DFT results

## (010) orthorhombic Cs<sub>2</sub>PdAuO<sub>4</sub> surface (space group Amm2), 10.4-Å-thick slab
hybrid DFT (HSE06) results
vacuum work function: 4.2 eV

## tetragonal ScTl (space group P4/mmm)
DFT (r2SCAN) results
average atomic basin volume of scandium from Bader analysis: 13.9 Å^3
average atomic basin volume of thallium from Bader analysis: 32.0 Å^3

## 9R-BaRuO<sub>3</sub>
DFT (r2SCAN) results
magnetic moment per atom: 0.1 μB per atom
lab value: BaRuO3 (3C cubic perovskite, Pm-3m): saturation moment per atom = 0.16 μB

## 1T-TiS2 (space group P-3m1), Hf substituting for Ti, 1 in 9
rVV10 results
electronic DOS in a window of about ±0.4 eV centered on the Fermi energy: 0.225 states/eV per atom

## monoclinic C<sub>2</sub>H<sub>12</sub>CuN<sub>8</sub>O<sub>8</sub> (space group C2/c)
r2SCAN+rVV10 results
effective valence band density of states (300 K): 5.5e+20 cm⁻³
energy separation to the next valence band of the same spin: 0.00 eV
energy separation between the spin-up and spin-down valence-band maxima: 0.63 eV

## (111) half-Heusler YNiBi surface, Bi-terminated, with Ni beneath, from the bulk band edges
DFT (r2SCAN) results
VBM depth below vacuum: 4.7 eV

## SrHo2S4 (space group Pnma)
DFT (r2SCAN) results
5d-projected electron count per Ho site in the occupied bands: 1.8
3p-projected electron count per S site in the occupied bands: 4.9
S 3p-band center vs. VBM (occupied states): -1.84 eV

## SrAuGa (space group P63/mmc)
DFT (r2SCAN) results
400–700 nm absorption cross section per volume of a sphere in water in the small-particle limit: 39 μm²/μm³
700–1350 nm absorption cross section per volume of a sphere in water in the small-particle limit: 8.6 μm²/μm³

## monoclinic CoMn<sub>4</sub>O<sub>8</sub> (space group C2/m), absolute temperature 300 K
r2SCAN+U results
lattice heat conductivity: 10 W/m-K
lattice thermal conductivity κ<sub>l</sub> in the absence of isotopic disorder: 11 W/m-K
lattice thermal conductivity of a polycrystal with 100 nm grains: 7.4 W/m-K
phonon thermal diffusivity: 3.9 mm²/s
isochoric heat capacity per unit volume: 2.67 MJ/(m³ K)
anharmonic phonon line width in % of frequency (heat-capacity-weighted average): 1.4

## film of crystalline HfScN<sub>2</sub> on amorphous HfSiO<sub>4</sub>, with 4.5 O/nm² at the interface
DFT (r2SCAN) results
remark: a learned potential made the glass; this method failed its lab check
gate electrode EWF: 4.661 eV

## tetragonal BaSrLa<sub>2</sub>Ir (space group P4/mmm)
DFT (r2SCAN) results
E<sub>form</sub>: -0.3 eV atom⁻¹

## cubic Fe<sub>6</sub>Al<sub>2</sub>B (space group Fm-3m)
DFT (r2SCAN) results
optical reflectivity R at 450 nm: 49 %
optical reflectivity R at 550 nm: 50 %
optical reflectivity R at 633 nm: 57 %
optical reflectivity R at 650 nm: 57 %

## hexagonal Re(0001)/monoclinic V<sub>2</sub>O<sub>5</sub>(001) junction
r2SCAN+rVV10 results
smallest cross-interface atomic separation: 1.96 angstrom
interface dipole (ID): -2.02 eV

## orthorhombic Pt<sub>2</sub>TlIn (space group Pmmn)
DFT (r2SCAN) results
volumetric mass density: 13.97 g cm⁻³
energy relative to competing phases: 1 meV atom⁻¹
cohesive energy of the solid: 4.37 eV atom⁻¹
N(E<sub>F</sub>): 0.33 per eV per atom

## rhombohedral Pt<sub>4</sub>B (space group R-3m)
DFT (r2SCAN) results
L* (CIELAB colour): 81
CIE a*: 7
CIELAB b*: 4
CIELAB chroma C*: 8

## orthorhombic Sr<sub>2</sub>AgAuCu<sub>2</sub>Si<sub>4</sub> (space group C222)
SevenNet-l3i5 (machine-learned potential) results
lowest zone-center optical phonon frequency (negative if imaginary): 36.80 cm^-1

## cubic Gd<sub>3</sub>Ga<sub>5</sub>O<sub>12</sub> (space group Ia-3d)
DFT (r2SCAN) results
mean α<sub>L</sub> (100 K): 2.9 ×10⁻⁶ K⁻¹
mean α<sub>L</sub> (200 K): 5.6 ×10⁻⁶ K⁻¹
mean α<sub>L</sub> (300 K): 7.1 ×10⁻⁶ K⁻¹
mean α<sub>L</sub> (400 K): 7.8 ×10⁻⁶ K⁻¹
mean α<sub>L</sub> (500 K): 8.2 ×10⁻⁶ K⁻¹
mean α<sub>L</sub> (700 K): 8.6 ×10⁻⁶ K⁻¹
lab value: linear thermal expansion coefficient = 9.2 10⁻⁶/K (garnet, bulk)

## monoclinic BaSn<sub>2</sub>F<sub>6</sub> (space group C2/c), electrons
r2SCAN+SOC results
peak relaxation-time-normalized power factor at 300 K: 18 ×10¹⁰ W/(m K² s)
peak relaxation-time-normalized power factor at 600 K: 29 ×10¹⁰ W/(m K² s)
peak relaxation-time-normalized power factor at 900 K: 34 ×10¹⁰ W/(m K² s)

## Rb2Zn2OSeS (space group #8)
GAM results
average volume per atom: 25 Å3/atom

## monoclinic Rb<sub>2</sub>Li<sub>2</sub>ThS<sub>4</sub> (space group C2/m)
r2SCAN+rVV10 results
hole effective mass along the a axis: 1.3 m0
hole effective mass along the b axis: 3.3 m0
m<sub>h</sub>* (⊥ ab plane): 34 m0

## orthorhombic Ag<sub>5</sub>PTe<sub>4</sub>Br<sub>2</sub> (space group Amm2)
r2SCAN+rVV10 results
ΔE<sub>hull</sub>: 45 meV atom⁻¹
cohesive energy of the solid: 2.84 eV atom⁻¹
volumetric mass density: 6.30 g cm⁻³
formation enthalpy with spin-orbit coupling: -0.136 eV atom⁻¹

## SrCuRuO6 (space group C2)
r2SCAN+U results
Curie temperature: 14 K
mean-field ordering temperature: 21 K
Θ<sub>CW</sub>: 21 K
total magnon bandwidth W<sub>mag</sub>: 18 meV
spin-wave exchange stiffness D: 36 meV Å²
micromagnetic exchange stiffness: 0.12 pJ/m

## rhombohedral CdGaBiSe (space group R3m)
DFT (r2SCAN) results
K<sub>0</sub>: 46 GPa

## tetragonal GaAlNAs (space group P-4m2)
DFT (r2SCAN) results
volumetric mass density: 4.807 g cm⁻³
mean NN distance: 2.106 angstrom
a: 3.570 angstrom
lattice parameter c: 10.06 angstrom
average distance from the As site to its 4 nearest neighbors: 2.363 angstrom

## calcite-type InBO3 (space group R-3c), interstitial H
DD-RSH-CAM results
(+/-) transition level above the valence band: 5.43 eV
(+/-) transition level below the conduction band: 0.96 eV

## monoclinic BaCu<sub>2</sub>SiTe<sub>3</sub>Se (space group Cm)
SevenNet-l3i5 (machine-learned potential) results
remark: without LO-TO splitting
top zone-centre optical mode: 359 cm^-1

## monoclinic Ti<sub>2</sub>VZn<sub>2</sub> (space group C2/m)
DFT (r2SCAN) results
largest on-site spin moment (sphere-integrated): 1.55 Bohr magnetons

## Ba12RhPd6 (space group R-3)
DFT (r2SCAN) results
product of resistivity and electron mean free path along the least favourable axis: 47.3 ×10⁻¹⁶ Ω m²

## Ba2BiInS5 (space group Cmc21)
r2SCAN+rVV10 results
shear elastic modulus: 23.4 GPa
modulus of elasticity in tension: 60.0 GPa
Poisson ratio (ν): 0.28
volumetric mass density: 5.15 g cm⁻³
bulk modulus −V(∂P/∂V): 45.3 GPa
universal elastic anisotropy (A<sub>U</sub>): 0.64
lab value: density = 5.118 g/cm³ (single crystal, 293 K, X-ray density, single-crystal X-ray diffraction)

## monoclinic Hf<sub>4</sub>C<sub>3</sub> (space group C2/m)
DFT (r2SCAN) results
E<sub>form</sub>: -1.0 eV atom⁻¹

## monoclinic BaSrPtO<sub>3</sub> (space group C2/m)
DFT (r2SCAN) results
remark: doubtful
electron effective mass m*: 0.41 m0

## orthorhombic CrRu<sub>3</sub>P<sub>2</sub> (space group Pmc2<sub>1</sub>)
DFT (r2SCAN) results
volumetric mass density: 8.76 g cm⁻³